Simulation summary

monoclinic Cu2Al2Si3P7 in C2, No. 5 by PBEsol, Reuss's bound at 300 K -> Reuss lower bound on the bulk modulus at T = 300 K from GGA-PBEsol 95.7 GPa
B1 thorium monoantimonide by PBEsol, Reuss's bound at 300 K -> Reuss lower bound on the bulk modulus at T = 300 K from GGA-PBEsol 85 GPa [experiment: bulk modulus = 84 GPa (high-pressure X-ray diffraction)]
anti-Th3P4-type La4Sb3 by PBEsol, Reuss's bound at 300 K -> Reuss lower bound on the bulk modulus at T = 300 K from GGA-PBEsol 57.6 GPa
hexagonal Ce3TiBi5 in P63/mcm, No. 193 by PBEsol, Reuss's bound at 300 K -> Reuss lower bound on the bulk modulus at T = 300 K from GGA-PBEsol 59.9 GPa
orthorhombic AuAl8 in Cmmm, No. 65 by PBEsol, Reuss's bound at 300 K -> Reuss lower bound on the bulk modulus at T = 300 K from GGA-PBEsol 81.5 GPa
monoclinic BaSnS2 in P21/c, No. 14 by PBEsol, Reuss's bound at 300 K -> Reuss lower bound on the bulk modulus at T = 300 K from GGA-PBEsol 20.7 GPa
cubic NaPd3H in Pm-3m, No. 221 by PBEsol, Reuss's bound at 300 K -> Reuss lower bound on the bulk modulus at T = 300 K from GGA-PBEsol 109 GPa
tetragonal ScNiC2 in P4/nmm, No. 129 by PBEsol, Reuss's bound at 300 K -> Reuss lower bound on the bulk modulus at T = 300 K from GGA-PBEsol 190 GPa
hexagonal ordered Sr0.5Ca0.5Hg3 in P-6m2, No. 187 by PBEsol, Reuss's bound at 300 K -> Reuss lower bound on the bulk modulus at T = 300 K from GGA-PBEsol 38.1 GPa
rhombohedral KTbO2 in R-3m, No. 166 by PBEsol, Reuss's bound at 300 K -> Reuss lower bound on the bulk modulus at T = 300 K from GGA-PBEsol 80 GPa
B1 cesium fluoride by PBEsol, Reuss's bound at 300 K -> Reuss lower bound on the bulk modulus at T = 300 K from GGA-PBEsol 21.5 GPa [experiment: bulk modulus = 23.5 GPa (rock-salt)]
rhombohedral Y2S3 (yttrium sulfide) in R-3c, No. 167 by PBEsol, Reuss's bound at 300 K -> Reuss lower bound on the bulk modulus at T = 300 K from GGA-PBEsol 74 GPa
CaB2O4 in C2/c by PBEsol, Reuss's bound at 300 K -> Reuss lower bound on the bulk modulus at T = 300 K from GGA-PBEsol 64 GPa
orthorhombic Y2Au in Pnma, No. 62 by PBEsol, Reuss's bound at 300 K -> Reuss lower bound on the bulk modulus at T = 300 K from GGA-PBEsol 66 GPa
hexagonal Mo5Ge3C in P63/mcm, No. 193 by PBEsol, Reuss's bound at 300 K -> Reuss lower bound on the bulk modulus at T = 300 K from GGA-PBEsol 222.4 GPa
tetragonal YCu4Al8 in I4/mmm, No. 139 by PBEsol, Reuss's bound at 300 K -> Reuss lower bound on the bulk modulus at T = 300 K from GGA-PBEsol 103.5 GPa